The measured atomic electron affinity of dysprosium is 1.5 kJ/mol. Ytterbium has no positive atomic electron affinity: its atomic anion is unbound.